dhcp lanthanum (P63/mmc, no. 194) | vdW-DF3-opt2 | mean atomic volume 34.8 Å³/atom; vs expt.: volume 37.42 Å³/atom (diffraction)
Al2V5 (C2/m, no. 12) | r2SCAN | d ln M/d ln V 4.47 | bulk modulus of elasticity 132 GPa
La3Rh2C2N3 (I4/mmm, no. 139) | r2SCAN | unscreened free-electron (Drude) plasma energy 3.73 eV | unscreened plasma energy (minimum over polarisation directions) 2.91 eV | position of the lowest plasmon resonance 13.39 eV | threshold photon energy ħω_ib for interband absorption 0.34 eV | solar absorptivity of the opaque material 61 % | luminous transmittance of a 10 nm thick film 46 %
YCa (P3m1, no. 156) | r2SCAN | mean atomic volume 37.8 Å³/atom
Nb3Ge/InGaAs2(110) Schottky contact | r²SCAN with HSE06 band edges (remark: this method failed its lab check) | n-type barrier height -0.12 eV | p-type barrier height 0.64 eV
ZrPN3 (C2/c, no. 15), T = 600 K | r2SCAN | lattice thermal conductivity (kL) 4.5 W/(m·K) | isotopically pure lattice thermal conductivity 4.5 W/(m·K) | phonon thermal conductivity κph in grains of size 100 nm 3.5 W/(m·K) | thermal diffusivity of the lattice 1.4 mm²/s | volumetric specific heat at constant volume 3.23 MJ/(m³ K) | Cv-weighted anharmonic phonon linewidth as % of frequency 2.9
Pt5AgTa2 (P4/mmm, no. 123) | HSE06 | theoretical band gap 0.00 eV
Pd5MgP2 (Immm, no. 71) | r2SCAN | C44 42.5 GPa | C55 8.2 GPa | C66 55.9 GPa